Calculated properties

mTASK run on wurtzite zinc sulfide finished: hole effective mass m_h* harmonically averaged over directions = 0.501 mₑ; vs experiment: hole mass 1.4 m_e (along c, top)
rVV10 run on triclinic PdSe2I6 (#2), 4 GPa finished: volume per atom = 31.3 Å3/atom
PBEsol run on rhombohedral Ag3NO3Se (#161) finished: average electron effective mass = 0.53 mₑ
r2SCAN+rVV10 run on CaMn2Bi2 (P-3m1) finished: specific heat at constant volume at 298 K = 0.213 J/g·K
r2SCAN+rVV10 run on ScAl3N4(010)/WC(11-20) (remark: this method missed its lab check) finished: bulk static dielectric constant of the film material along the film normal = 9.08, high-frequency relative permittivity ε_∞ of the film's bulk crystal along the interface normal = 4.82
r2SCAN+rVV10 run on GaP(110)/RbCl(110) finished: ideal work of separation (W_sep) = 0.33 J m-2, shortest interatomic distance across the interface = 2.44 angstrom, interfacial dipole shift = 2.68 eV
r2SCAN+U run on monoclinic Tl3FeF6 (#14) finished: average Bader volume of Tl = 28.4 Å^3, average Bader volume of Fe = 7.2 Å^3, average Bader volume of F = 14.7 Å^3
r2SCAN+D3(BJ) run on monoclinic TaPt2SSe5 (#8), free-standing 2D crystal, thickness 1 layer finished: cleaving energy = 0.42 J m-2
r2SCAN run on tetragonal strontium orthogermanate (#139) finished: one-dimensional rms displacement of Sr atoms at 298 K = 0.071 angstrom, one-dimensional rms displacement of Ge atoms at 298 K = 0.055 angstrom, one-dimensional rms displacement of O atoms at 298 K = 0.078 angstrom
r2SCAN run on cubic LiBa4Np3O12 (#229) finished: formation energy per atom = -3.22 eV atom⁻¹
r2SCAN+rVV10 run on monoclinic Ba2SnAs2 (#14) finished: crystallographic density D_x = 5.44 g/cm^3, decomposition energy ΔE_d (compound minus competing phases) = 12 meV/atom, energy of cohesion = 3.91 eV atom⁻¹
HSE06 run on YInSe3 (P21/m) finished: theoretical minimum vertical gap between the valence and conduction bands = 2.01 eV, theoretical fundamental gap including spin–orbit effects = 1.97 eV
PET-MAD-S 1.6+D3(BJ) (machine-learned potential) run on monoclinic Be2Cd2Se3S (#8) (remark: without LO-TO splitting) finished: highest phonon wavenumber at q = 0 (without LO–TO splitting) = 525 cm-1
r2SCAN run on rhombohedral KBOC (#160) finished: upper-bound estimate of the polarization reversal barrier E_b = 483 meV/atom, upper limit of the intrinsic coercive field = 738 MV/cm, E_nonpolar − E_polar = 483 meV/atom
r2SCAN+U run on tetragonal CuCoCrO4 (#91), 300 K finished: lattice thermal conductivity along the a axis within a single 100 nm grain = 4.6 W/(m·K), lattice thermal conductivity κ_L of an individual 100 nm crystallite along the b axis = 4.6 W/(m·K), lattice thermal conductivity along the c axis within a single 100 nm grain = 3.9 W/(m·K)
r2SCAN run on arsenopyrite-type RuSbS, 600 K finished: lattice thermal conductivity along the a axis within a single 100 nm grain = 5.9 W/(m·K), lattice thermal conductivity κ_L of an individual 100 nm crystallite along the b axis = 5.5 W/(m·K), lattice thermal conductivity along the c axis within a single 100 nm grain = 5.7 W/(m·K)